Computed values

hexagonal LaSeF in P6₃/mmc, #194 by r2SCAN+rVV10 -> mean Bader charge (La) 2.06 e, mean Bader charge (Se) -1.25 e, mean Bader charge (F) -0.81 e
cubic PtS₂ in Fd-3m, #227, calculated at 300 K by r2SCAN -> lattice thermal conductivity 41 W/(m K), isotopically pure lattice thermal conductivity 43 W/(m K), lattice thermal conductivity in 100 nm grains 11 W/(m K), lattice thermal diffusivity 24 mm²/s, isochoric heat capacity 1.74 MJ/(m³ K), heat capacity weighted anharmonic linewidth percent of frequency 0.22 [measured: PtS2 (P-3m1): thermal conductivity 85.6 W/(m K) (film, 4 nm, in the basal plane, 295 K, optothermal Raman)]
ZnScInTe3 in Pnma by r2SCAN+rVV10 -> calculated band gap 0.8 eV
MgPd2In2 in P4/mbm by r2SCAN -> mean Bader charge (Mg) 1.53 e, mean Bader charge (Pd) -1.08 e, mean Bader charge (In) 0.32 e
tetragonal Cu₂GaAlTe₄ in I-42m, #121, Hg replacing Cu, sublattice concentration 1/8 by PET-OMat-S (machine-learned potential) -> substitution energy 0.7 eV
orthorhombic FeCo₂Si₃(010) surface in Cmmm, #65 by r2SCAN -> adsorption energy of H by r2SCAN -0.02 eV
orthorhombic TiSn₇O₁₆ in Immm, #71, F replacing O, 8l site at (0, 0.19, 0.12), under the defect's most favorable growth conditions by r2SCAN with HSE06 band edges (remark: further charges may be stable) -> formation energy with Fermi level in mid gap -0.96 eV
monoclinic La₂YRhO₆ in P2₁/c, #14, Mg replacing La, growth conditions giving the lowest defect formation energy by r2SCAN with HSE06 band edges -> formation energy with Fermi level at valence band top (charge -1) 2.90 eV
triclinic C₁₃H₁₈N₂O₅ in P-1, #2 by r2SCAN+rVV10 -> energy above hull 130 meV/atom, cohesive energy 4.76 eV/atom, density 1.47 g/cm³
monoclinic La₅Au₂(001) surface in C2/c, #15 by r2SCAN -> work function 3.0 eV
α-W (110) deposited on SnO (001) by r2SCAN+rVV10 -> shortest distance across 2.82 Å, interface dipole 0.82 eV
BaSrIr2N2 in P-4m2 by r2SCAN -> states at Fermi level with spin-orbit coupling 0.32 per eV per atom